Calculated properties

Compound	Space group	Case	Method	Remark	Result	measured
CaPb2Te3	Immm	-	DFT (PBEsol)	-	V/N 32.9 Å³/atom	-
Zr3Mn4Ge4	Immm, #71	-	r2SCAN meta-GGA	-	bulk modulus 110 GPa	-
KPbSbBr6	P-31c, #163	-	r²SCAN shifted to the HSE06 gap+SOC	-	lowest photon energy with direct absorption coefficient α_dir ≥ 1 μm⁻¹ 3.13 eV; computed absorption onset relative to the band gap 0.05 eV; lowest photon energy with direct absorption coefficient α_dir ≥ 10 μm⁻¹ 3.39 eV; absorption coefficient at 589 nm from direct transitions 0.00 per μm; photovoltaic efficiency limit of a 0.5 μm film from direct optical transitions 3.3 %	-
Ni2TiSiO6	P6322, #182	-	r²SCAN+U	-	net spin moment 0.00 μ_B/atom	-
Ra2AmOsO6	Fm-3m, #225	-	r2SCAN meta-GGA	-	V/N 15.6 Å³/atom	-
C15 NbCo2	-	-	r²SCAN+SOC	-	orbital moment μL of Co for spins parallel to the a axis 0.075 Bohr magnetons	-
Mg2Ti3O8	P63mc, #186	-	r²SCAN+U	-	shear modulus G 71 GPa; Young's modulus 184 GPa	-
KAgMnI4	I-4, #82	-	r²SCAN+U+rVV10	-	mean Mn spin moment together with the spin it induces in its surroundings 5 Bohr magnetons	-
pentatitanium trisilicide (Ti5Si3)	P63/mcm, #193	-	r²SCAN, for the best-conducting or the mean polarisation	above a zero of ε1 at 0.45 eV that is too damped to count	energy of the first plasmon for the polarisation of highest conductivity or averaged over polarisations 18.25 eV	-
MnFeRu2	Pmm2, #25	double counting: fixed, bands: pbesol, kelvin: 600	PBEsol+DMFT at 600 K with a fixed double counting	-	DMFT magnetic-ion character of the band-edge states (lesser of the two edge values, 0 if there is no gap or a broad band defines it) 0.00 %	-
LaSiBO5 stillwellite	P31, #144	-	r2SCAN meta-GGA	-	phonon free energy Fph(50 K) 96 meV per atom; phonon free energy Fph(100 K) 95 meV per atom; phonon free energy Fph(200 K) 88 meV per atom; phonon free energy Fph(298 K) 76 meV per atom; phonon free energy Fph(600 K) 7 meV per atom; phonon free energy Fph(1000 K) -134 meV per atom	-
Mg14CrBi	Amm2	-	r2SCAN meta-GGA	-	magnitude of the spin contribution to the chromium magnetic moment in the presence of SOC 4.14 Bohr magnetons	-
Mg2RhH5	P4/nmm, #129	-	r²SCAN shifted to the HSE06 gap	-	long-wavelength refractive index 2.54; high-frequency relative permittivity 6.45; refractive index n (λ = 589 nm) 2.85; birefringence Δn at long wavelengths 0.290; double refraction for 589 nm light 0.581; lowest photon energy with direct absorption coefficient α_dir ≥ 1 μm⁻¹ 2.52 eV	-
TbCuAl	P-62m, #189	-	r2SCAN meta-GGA	-	N(EF) 0.62 per eV per atom	-
AgAlGeS4	I-4, #82	at 300 K	r2SCAN meta-GGA	-	κ_lat (a axis) 2.4 W m-1 K-1; κL along b 2.4 W m-1 K-1; LTC along the c-axis 2.5 W m-1 K-1	-
NiPd14Pt	Amm2, #38	-	r²SCAN+SOC	-	magnetic anisotropy constant K 0.14 MJ/m³; E_MAE 0.21 meV per magnetic atom; spin magnetisation 0.36 T	-
zinc-blende magnesium telluride	-	+2.4% biaxial strain in the (001) plane, other dimensions held	TASK	-	computed minimum direct energy gap 4.442 eV	unstrained MgTe (F-43m): band gap = 3.67 eV (2 K)
glassy SiO2–B2O3–P2O5 (68.4 mol% SiO2, 19.1 mol% B2O3, 12.5 mol% P2O5)	-	-	r²SCAN with HSE06's shift	a learned potential made the glass	computed Eg (Tauc) 7.779 eV; n(633 nm) 1.484	-
silver pyrosilicate (Ag6Si2O7)	P2/c, #13	-	a photodiode's simulation (drift-diffusion, with HSE06's gap and AMSET on r²SCAN's bands)	-	bandwidth (BW) as a photodiode 1.10 GHz; efficiency-bandwidth product 1.10 GHz; saturation current density J_sat 55.5 A/cm²; QE at 355 nm 100 %	-
La8Ga2Si	C2/m, #12	-	r2SCAN meta-GGA	-	formation enthalpy -0.39 eV per atom	-
CeIn3Cl6	P21/c, #14	-	r²SCAN+U	-	depth of the other spin channel's band edge below the valence band maximum 0.62 eV; spin splitting between the conduction band edges 0.56 eV	-
Ti8CN7	Fm-3m, #225	C 1s XPS peak	HSE06 hybrid DFT	-	Fermi-referenced EB 281.97 eV	-
C5H2F2N2O3	P21/c	-	r²SCAN+rVV10 shifted to the HSE06 gap	-	refractive index at 589 nm at 9° to the c axis 1.74; 589 nm index of refraction with vibration direction approximately normal to (100) 2.13; index of refraction along b at a wavelength of 589 nm 2.19	-
PdTe5	C2/m, #12	+1% biaxial strain in the (001) plane	r2SCAN meta-GGA	-	distance from Te to its farthest first-shell neighbor 3.689 Å; out-of-plane strain ε⊥ for the (001) orientation -0.824 %	-
Y5Ir4Au	P4/mmm, #123	-	r2SCAN meta-GGA	-	DOS at EF with SOC 0.32 per eV per atom	-
pyrite-type RuS2	Pa-3	Ru vacancy	HSE06 hybrid DFT	-	E(0/-) - E_VBM 0.82 eV; E_CBM - E(0/-) 0.91 eV; E(-/2-) - E_VBM 1.11 eV; E_CBM - E(-/2-) 0.62 eV	-
tetragonal TaP (001) deposited on trigonal SiO2 (01-11)	-	-	r²SCAN+rVV10	-	smallest cross-interface atomic separation 2.20 Å; dipole-induced potential shift at the interface 0.801 eV	-
SrSn2Se3	Immm, #71	(0 0 1) facet, SnSe termination above SrSe, from the bulk band edges	HSE06 hybrid DFT	-	surface ionization potential 5.30 eV	-
La3Ir3Si7	Amm2, #38	-	r2SCAN meta-GGA	-	bulk modulus 130 GPa	-
Y2ScCu4Ge4	Immm, #71	-	r2SCAN meta-GGA	-	Cu–Ge nearest-neighbor distance 2.44 Å; Sc–Ge nearest-neighbor distance 2.86 Å; Y–Cu nearest-neighbor distance 2.95 Å	-
ScPd2ZnGa2	P-3m1, #164	-	r2SCAN meta-GGA	-	Sc 3d orbital occupancy per atom 1.9; scandium 3d band centre (filled states only, Fermi level at zero) -2.16 eV; Pd 4d orbital occupancy per atom 9.3; palladium 4d band centre (filled states only, Fermi level at zero) -3.66 eV; Zn 3d orbital occupancy per atom 10; zinc 3d band centre (filled states only, Fermi level at zero) -7.70 eV	-
AuAsTe	Pca21, #29	CB electrons	r²SCAN+SOC	The undoped crystal's own electrons and holes change the coefficient by 10 μV/K or more up to 10¹⁸ per cm³ at 600 K and up to 10¹⁹ at 900 K, and the second set's often at heavier doping and lower temperature too. Those values hang on the gap, and on giving electrons and holes the same relaxation time. r2SCAN usually makes a gap too narrow. HSE06 gives these bands a gap of 0.72 eV	absolute Seebeck coefficient S(T = 600 K) at doping level N = 1e+18 cm⁻³ -391 μV K⁻¹; absolute Seebeck coefficient S(T = 600 K) at doping level N = 1e+19 cm⁻³ -336 μV K⁻¹; absolute Seebeck coefficient S(T = 600 K) at doping level N = 1e+20 cm⁻³ -170 μV K⁻¹; absolute Seebeck coefficient S(T = 600 K) at doping level N = 1e+21 cm⁻³ -89 μV K⁻¹	-